First-principles data

TiMoSi₄ (F222)
functional: r2SCAN, harmonic, at constant volume
harmonic heat capacity C_V at 298 K (r2SCAN): 126.6 J/(mol K)

Co₉ZnGa₂ (P4/mmm), ε_biax = -4.5% in the (001) plane
functional: PBEsol+DMFT
Sommerfeld coefficient: 130.1 mJ/(mol K²)

Pd4Au3Bi2 (C2/m)
functional: r2SCAN
convex hull distance ΔE_hull: 59 meV/atom
cohesive energy: 3.61 eV/atom
electronic DOS g(E_F): 0.40 per eV per atom
unrenormalized Sommerfeld coefficient γ_0: 8.46 mJ/(mol K²)
calculated density: 14.52 g cm⁻³
energy of formation including the spin-orbit interaction: -0.083 eV/atom

HfRh₃B (Pm3̄m)
functional: r2SCAN
S_vib at 50 K: 17.0 J/(mol K)
S_vib at 100 K: 57.0 J/(mol K)
S_vib at 200 K: 116.5 J/(mol K)
S_vib at 298 K: 158.0 J/(mol K)
S_vib at 600 K: 238.0 J/(mol K)
S_vib at 1000 K: 300.0 J/(mol K)

VNiAs (Pnma), under uniaxial strain of +3% in the [100] direction
functional: PBEsol+DMFT
Sommerfeld coefficient: 4.005 mJ/(mol K²)

Sr₆Bi₂ON (Fm3̄m)
functional: r2SCAN+rVV10
convex hull distance ΔE_hull: 34 meV/atom
cohesive energy: 3.87 eV/atom
electronic DOS g(E_F): 0.23 per eV per atom
unrenormalized Sommerfeld coefficient γ_0: 5.4 mJ/(mol K²)
calculated density: 5.86 g cm⁻³
energy of formation including the spin-orbit interaction: -1.416 eV/atom

Ta₈Zn, (110)-oriented film, thickness ~14 Å, Nb replacing the outermost Ta atoms
functional: PBEsol+DMFT
Sommerfeld coefficient: 20.880 mJ/(mol K²)

Mg2Pt3Al (P-3m1)
functional: r2SCAN
convex hull distance ΔE_hull: 43 meV/atom
cohesive energy: 4.96 eV/atom
electronic DOS g(E_F): 0.37 per eV per atom
unrenormalized Sommerfeld coefficient γ_0: 5.16 mJ/(mol K²)
calculated density: 12.17 g cm⁻³
energy of formation including the spin-orbit interaction: -0.913 eV/atom

amorphous Ga26Sb20Te54
functional: r2SCAN+rVV10
remark: a learned potential made the glass
vibrational contribution to the entropy at 300 K: 5.51 k_B per atom
phonon zero-point energy: 20.7 meV/atom

MgPd₅As₂ (C2/m)
functional: r2SCAN
convex hull distance ΔE_hull: 102 meV/atom
cohesive energy: 3.89 eV/atom
electronic DOS g(E_F): 0.39 per eV per atom
unrenormalized Sommerfeld coefficient γ_0: 7.28 mJ/(mol K²)
calculated density: 9.31 g cm⁻³

La₂CuAu (P2₁/m)
functional: r2SCAN
convex hull distance ΔE_hull: 18 meV/atom
cohesive energy: 4.31 eV/atom
electronic DOS g(E_F): 0.65 per eV per atom
unrenormalized Sommerfeld coefficient γ_0: 6.12 mJ/(mol K²)
calculated density: 8.43 g cm⁻³
energy of formation including the spin-orbit interaction: -0.536 eV/atom

SrAgAl3 (Cmcm)
functional: r2SCAN
convex hull distance ΔE_hull: 0.0 meV/atom
cohesive energy: 3.39 eV/atom
electronic DOS g(E_F): 0.34 per eV per atom
unrenormalized Sommerfeld coefficient γ_0: 4.00 mJ/(mol K²)
calculated density: 4.22 g cm⁻³

Co₃Al₂ (R3̄m), uniaxial ε_[0001] = +1.6%, ε_⊥ = 0
functional: PBEsol+DMFT
Sommerfeld coefficient: 51.45 mJ/(mol K²)

AgGa₂Al₂ (R3̄m)
functional: r2SCAN
convex hull distance ΔE_hull: 101 meV/atom
cohesive energy: 3.06 eV/atom
electronic DOS g(E_F): 0.35 per eV per atom
unrenormalized Sommerfeld coefficient γ_0: 4.15 mJ/(mol K²)
calculated density: 5.91 g cm⁻³

V (Im-3m)
functional: r2SCAN
S_vib at 50 K: 2.4 J/(mol K)
S_vib at 100 K: 9.1 J/(mol K)
S_vib at 200 K: 22.0 J/(mol K)
S_vib at 298 K: 31.0 J/(mol K)
S_vib at 600 K: 47.8 J/(mol K)
S_vib at 1000 K: 60.4 J/(mol K)
lab value: standard entropy = 28.9 J/(mol K) (298.15 K, evaluated compilation)

YFeO₄ (I4₁/amd)
functional: r2SCAN+U
S_vib at 50 K: 7.2 J/(mol K)
S_vib at 100 K: 31.2 J/(mol K)
S_vib at 200 K: 82.8 J/(mol K)
S_vib at 298 K: 124.2 J/(mol K)
S_vib at 600 K: 214.2 J/(mol K)
S_vib at 1000 K: 286.8 J/(mol K)

NiSbAs (P2₁/c), lattice fixed to that of IrSbAs
functional: PBEsol+DMFT
Sommerfeld coefficient: 4.194 mJ/(mol K²)

L12 TaCo3 (Pm-3m), +1.5% shear strain between [001] and [110]
functional: PBEsol+DMFT
Sommerfeld coefficient: 11.544 mJ/(mol K²)

Y₇Mn₈SbTe₈O₄₈ (P1̄), element: Sb
functional: harmonic phonons (r2SCAN+U, with PBEsol+U's Born charges)
high-to-low edge ratio of the lowest vibrational band gap in r2SCAN with a Hubbard U correction (1 if no gap exists): 1.02
vibrational zero-point energy at the r2SCAN+U level: 69.9 meV/atom
phonon entropy at 298 K calculated with r²SCAN+U: 1318 J/(mol K)
phonon heat capacity at 298 K in the harmonic approximation (r2SCAN+U): 1339 J/(mol K)
Sb-projected mean phonon frequency from r2SCAN+U: 103 cm-1
r2SCAN+U mean force constant of Sb: 121 N/m

amorphous Ge31As12Te47Se10
functional: r2SCAN+rVV10
remark: a learned potential made the glass
vibrational contribution to the entropy at 300 K: 5.35 k_B per atom
phonon zero-point energy: 22.8 meV/atom

Y₂NiB₄O₁₀ (P2₁/c)
functional: r2SCAN+U
S_vib at 50 K: 5 J/(mol K)
S_vib at 100 K: 32 J/(mol K)
S_vib at 200 K: 112 J/(mol K)
S_vib at 298 K: 196 J/(mol K)
S_vib at 600 K: 410 J/(mol K)
S_vib at 1000 K: 604 J/(mol K)

La₄CoRh (C2/m)
functional: r2SCAN
convex hull distance ΔE_hull: 62 meV/atom
cohesive energy: 4.60 eV/atom
electronic DOS g(E_F): 0.92 per eV per atom
unrenormalized Sommerfeld coefficient γ_0: 13.02 mJ/(mol K²)
calculated density: 6.41 g cm⁻³

Bi₂Ge₂S₅ (Pnma)
functional: PET-MAD, harmonic, at constant volume, on a structure that the potential relaxed and DFT didn't
harmonic heat capacity at 298 K by a learned potential: 211.5 J/(mol K)

aluminium sulfide (Al2S3) (R3̄c)
functional: r2SCAN
C_v(50 K): 10.0 J/(mol K)
C_v(100 K): 43.5 J/(mol K)
C_v(200 K): 89.5 J/(mol K)
C_v(298 K): 106.5 J/(mol K)
C_v(600 K): 119.5 J/(mol K)
C_v(1000 K): 123.0 J/(mol K)
lab value: Al2S3 (P61): heat capacity = 105.1 J/(mol K) (298.15 K, evaluated compilation)

SnFeH (Pmma)
functional: PBEsol+DMFT
Sommerfeld coefficient: 20.046 mJ/(mol K²)

Hf₂V₂Rh (I4/mmm)
functional: r2SCAN
convex hull distance ΔE_hull: 37 meV/atom
cohesive energy: 5.89 eV/atom
electronic DOS g(E_F): 0.77 per eV per atom
unrenormalized Sommerfeld coefficient γ_0: 9.10 mJ/(mol K²)
calculated density: 11.11 g cm⁻³
energy of formation including the spin-orbit interaction: -0.398 eV/atom

TaCrW₂C₃ (R3m)
functional: PBEsol+DMFT
Sommerfeld coefficient: 11.235 mJ/(mol K²)

RbMoTeO₆(112̄0) surface (P312), 5.3 Å thick film
functional: PBEsol+DMFT
Sommerfeld coefficient: 8.712 mJ/(mol K²)

Ca₃Pt₄Ge₄ (Immm)
functional: r2SCAN
convex hull distance ΔE_hull: 15 meV/atom
cohesive energy: 4.95 eV/atom
electronic DOS g(E_F): 0.40 per eV per atom
unrenormalized Sommerfeld coefficient γ_0: 10.4 mJ/(mol K²)
calculated density: 8.86 g cm⁻³
energy of formation including the spin-orbit interaction: -0.882 eV/atom

Cs₂Mo₃O₉(SeO₃) (P6₃)
functional: r2SCAN
S_vib at 50 K: 61 J/(mol K)
S_vib at 100 K: 149 J/(mol K)
S_vib at 200 K: 304 J/(mol K)
S_vib at 298 K: 428 J/(mol K)
S_vib at 600 K: 695 J/(mol K)
S_vib at 1000 K: 911 J/(mol K)

MgFeSn₂ (Cmcm)
functional: r2SCAN
convex hull distance ΔE_hull: 205 meV/atom
cohesive energy: 3.12 eV/atom
electronic DOS g(E_F): 0.48 per eV per atom
unrenormalized Sommerfeld coefficient γ_0: 4.56 mJ/(mol K²)
calculated density: 6.56 g cm⁻³
energy of formation including the spin-orbit interaction: 0.109 eV/atom

CdSnSbAs (I2₁2₁2₁)
functional: r2SCAN+rVV10
S_vib at 50 K: 32.8 J/(mol K)
S_vib at 100 K: 73.6 J/(mol K)
S_vib at 200 K: 132.0 J/(mol K)
S_vib at 298 K: 169.6 J/(mol K)
S_vib at 600 K: 238.0 J/(mol K)
S_vib at 1000 K: 288.4 J/(mol K)